compound  space group  system  experimental value  method  remark  result
Na  P63/mmc  -  Na (Im-3m): linear thermal expansion coefficient = 71 10⁻⁶/K, Grüneisen parameter = 1.25 (298 K, from thermal expansion data), heat capacity = 28.4 J/(mol K) (293 K)  DFT-LDA  doubtful  average linear CTE at 300 K 51.29 ppm/°C; Grüneisen parameter at 300 K 1.132; constant-pressure heat capacity at 300 K 26.11 J/(mol K)
Hf4Ni4Sn3Ge (hafnium nickel tin germanide)  P-43m, no. 215  -  -  DFT (PBEsol)  -  average linear CTE at 300 K 7.934 ppm/°C; Grüneisen parameter at 300 K 1.566; constant-pressure heat capacity at 300 K 285.2 J/(mol K); S at 298.15 K 390.0 J/(mol K)
rocksalt lithium bromide (LiBr)  -  under an applied pressure of 10 GPa  LiBr (Fm-3m) at ambient pressure: linear thermal expansion coefficient = 49.8 10⁻⁶/K (293 K), heat capacity = 48.9 J/(mol K) (300 K), standard entropy = 74.27 J/(mol K) (298.15 K); LiBr (NaCl structure, Fm-3m) at ambient pressure: Grüneisen parameter = 1.88 (298 K, thermal expansion data)  DFT (PBE)  -  average linear CTE at 300 K 17.37 ppm/°C; Grüneisen parameter at 300 K 1.504; constant-pressure heat capacity at 300 K 45.90 J/(mol K); S at 298.15 K 57.76 J/(mol K)
NaCl-type lithium iodide (LiI)  -  -  linear thermal expansion coefficient = 56 10⁻⁶/K (rocksalt), Grüneisen parameter = 2.26 (rock salt, single crystal, 295 K, thermodynamic), heat capacity = 51 J/(mol K) (298 K), standard entropy = 86.8 J/(mol K) (298.15 K, evaluated compilation)  DFT (PBEsol)  -  average linear CTE at 300 K 46.88 ppm/°C; Grüneisen parameter at 300 K 2.062; constant-pressure heat capacity at 300 K 51.98 J/(mol K); S at 298.15 K 83.22 J/(mol K)
LiAg  R-3m  -  -  PET-OMAD-S (machine-learned potential)  -  average linear CTE at 300 K 34.27 ppm/°C; Grüneisen parameter at 300 K 2.004; constant-pressure heat capacity at 300 K 47.20 J/(mol K); S at 298.15 K 67.66 J/(mol K)
rocksalt lithium chloride (LiCl)  Fm-3m, no. 225  -  linear thermal expansion coefficient = 44 10⁻⁶/K (rocksalt, 293 K), Grüneisen parameter = 1.821 (rock salt, 295 K), heat capacity = 48.03 J/(mol K) (298.15 K), standard entropy = 59.33 J/(mol K) (298.15 K)  DFT (PBEsol)  -  average linear CTE at 300 K 41.14 ppm/°C; Grüneisen parameter at 300 K 1.863; constant-pressure heat capacity at 300 K 49.00 J/(mol K); S at 298.15 K 57.28 J/(mol K)
Zn2SeO  P-4m2, no. 115  -  -  DFT (PBEsol)  -  average linear CTE at 300 K 6.482 ppm/°C; Grüneisen parameter at 300 K 0.780; constant-pressure heat capacity at 300 K 90.44 J/(mol K); S at 298.15 K 123.48 J/(mol K)
rocksalt strontium selenide (SrSe)  Fm-3m, no. 225  -  -  DFT (PBE)  -  average linear CTE at 300 K 15.61 ppm/°C; Grüneisen parameter at 300 K 1.496; constant-pressure heat capacity at 300 K 49.64 J/(mol K); S at 298.15 K 83.36 J/(mol K)
CdO  Fm-3m  -  linear thermal expansion coefficient = 14.33 10⁻⁶/K (305 to 1005 K), heat capacity = 43.43 J/(mol K) (B1, 298 K), standard entropy = 54.8 J/(mol K) (298.15 K, evaluated compilation)  DFT (PBEsol)  -  average linear CTE at 300 K 12.81 ppm/°C; Grüneisen parameter at 300 K 1.972; constant-pressure heat capacity at 300 K 45.74 J/(mol K); S at 298.15 K 57.02 J/(mol K)
Ge5C3  P-43m  -  -  DFT (PBEsol)  -  average linear CTE at 300 K 5.057 ppm/°C; Grüneisen parameter at 300 K 0.912; constant-pressure heat capacity at 300 K 154.40 J/(mol K); S at 298.15 K 156.88 J/(mol K)
antifluorite sodium telluride (Na2Te)  -  -  heat capacity = 77.3 J/(mol K) (C1 type, 298.15 K)  PET-OMAD-S (machine-learned potential)  -  average linear CTE at 300 K 34.69 ppm/°C; Grüneisen parameter at 300 K 1.556; constant-pressure heat capacity at 300 K 76.23 J/(mol K); S at 298.15 K 127.65 J/(mol K)
3C-SiC  F-43m  at 2 GPa  SiC (phase not stated) at ambient pressure: Grüneisen parameter = 0.76 (high-temperature value, thermal expansion); SiC (β, F-43m) at ambient pressure: linear thermal expansion coefficient = 4.3 10⁻⁶/K (ceramic), heat capacity = 26.8 J/(mol K) (298.15 K); SiC (β, cubic, F-43m) at ambient pressure: standard entropy = 16.6 J/(mol K)  DFT (PBEsol)  -  average linear CTE at 300 K 2.181 ppm/°C; Grüneisen parameter at 300 K 0.689; constant-pressure heat capacity at 300 K 26.98 J/(mol K); S at 298.15 K 16.930 J/(mol K)
HfSn3O8 (hafnium tin oxide)  Immm, no. 71  -  -  PET-OMAD-S (machine-learned potential)  -  average linear CTE at 300 K 3.711 ppm/°C; Grüneisen parameter at 300 K 0.810; constant-pressure heat capacity at 300 K 229.7 J/(mol K); S at 298.15 K 231.0 J/(mol K)
Y-Mg-Tl compound Y3MgTl2  P-3m1, no. 164  -  -  DFT (PBEsol)  -  average linear CTE at 300 K 13.98 ppm/°C; Grüneisen parameter at 300 K 1.601; constant-pressure heat capacity at 300 K 150.96 J/(mol K); S at 298.15 K 265.08 J/(mol K)
defect chalcopyrite mercury thiogallate (HgGa2S4)  -  -  -  DFT (PBEsol)  -  average linear CTE at 300 K 8.736 ppm/°C; Grüneisen parameter at 300 K 0.637; constant-pressure heat capacity at 300 K 158.69 J/(mol K); S at 298.15 K 225.40 J/(mol K)
NbMo3  Fm-3m  -  -  DFT (PBEsol)  -  average linear CTE at 300 K 4.969 ppm/°C; Grüneisen parameter at 300 K 1.558; constant-pressure heat capacity at 300 K 94.32 J/(mol K); S at 298.15 K 112.28 J/(mol K)
K4Mg4Sb3P  I4mm, no. 107  -  -  DFT (PBEsol)  -  average linear CTE at 300 K 22.07 ppm/°C; Grüneisen parameter at 300 K 1.197; constant-pressure heat capacity at 300 K 291.7 J/(mol K); S at 298.15 K 451.4 J/(mol K)
rocksalt rubidium iodide (RbI)  -  -  linear thermal expansion coefficient = 38 10⁻⁶/K (295 K, compiled room-temperature measurements), Grüneisen parameter = 1.447 (rock salt, single crystal, 300 K), heat capacity = 52.3 J/(mol K) (298 K), standard entropy = 118 J/(mol K) (cubic, 298 K)  PET-OMAD-S (machine-learned potential)  -  average linear CTE at 300 K 43.88 ppm/°C; Grüneisen parameter at 300 K 1.673; constant-pressure heat capacity at 300 K 52.86 J/(mol K); S at 298.15 K 120.52 J/(mol K)
CaPd2P2  Fmmm  -  -  PET-OMAD-S (machine-learned potential)  -  average linear CTE at 300 K 14.75 ppm/°C; Grüneisen parameter at 300 K 2.236; constant-pressure heat capacity at 300 K 118.10 J/(mol K); S at 298.15 K 156.25 J/(mol K)
rocksalt lead selenide (PbSe)  Fm-3m, no. 225  -  linear thermal expansion coefficient = 19.4 10⁻⁶/K (295 K), Grüneisen parameter = 2 (powder, 298 K, thermodynamic), heat capacity = 50.3 J/(mol K) (NaCl type, 300 K), standard entropy = 24.5 cal/(mol K) (NaCl type, 298 K)  DFT-LDA  -  average linear CTE at 300 K 17.30 ppm/°C; Grüneisen parameter at 300 K 2.071; constant-pressure heat capacity at 300 K 50.66 J/(mol K); S at 298.15 K 99.42 J/(mol K)
AlB2-type ScB2  P6/mmm  -  linear thermal expansion coefficient = 7.1 10⁻⁶/K (293 to 873 K, average over directions)  DFT (PBEsol)  -  average linear CTE at 300 K 5.645 ppm/°C; Grüneisen parameter at 300 K 1.240; constant-pressure heat capacity at 300 K 48.81 J/(mol K); S at 298.15 K 33.12 J/(mol K)
gallium phosphide (GaP)  -  -  linear thermal expansion coefficient = 5.3 10⁻⁶/K (zincblende, single crystal, 300 K, n-type, 1-8e16 cm-3), Grüneisen parameter = 0.76 (high-temperature value, thermal expansion), heat capacity = 43.87 J/(mol K) (298 K), standard entropy = 52.33 J/(mol K) (298 K)  PET-OMAD-S (machine-learned potential)  -  average linear CTE at 300 K 4.700 ppm/°C; Grüneisen parameter at 300 K 0.611; constant-pressure heat capacity at 300 K 44.02 J/(mol K); S at 298.15 K 54.34 J/(mol K)
rocksalt scandium nitride (ScN)  -  -  linear thermal expansion coefficient = 8.1 10⁻⁶/K (Debye-Scherrer X-ray diffraction), heat capacity = 37 J/(mol K), standard entropy = 30 J/(mol K)  DFT (PBEsol)  -  average linear CTE at 300 K 7.638 ppm/°C; Grüneisen parameter at 300 K 1.752; constant-pressure heat capacity at 300 K 38.18 J/(mol K); S at 298.15 K 29.92 J/(mol K)
platinum (Pt)  -  -  linear thermal expansion coefficient = 9.2 10⁻⁶/K (annealed), Grüneisen parameter = 2.54 (fcc, 298 K, from expansion, compressibility and heat capacity), heat capacity = 25.3 J/(mol K) (fcc, 273 K), standard entropy = 41.6 J/(mol K) (298.15 K, evaluated compilation)  DFT (PBEsol)  -  average linear CTE at 300 K 8.262 ppm/°C; Grüneisen parameter at 300 K 2.572; constant-pressure heat capacity at 300 K 25.78 J/(mol K); S at 298.15 K 40.87 J/(mol K)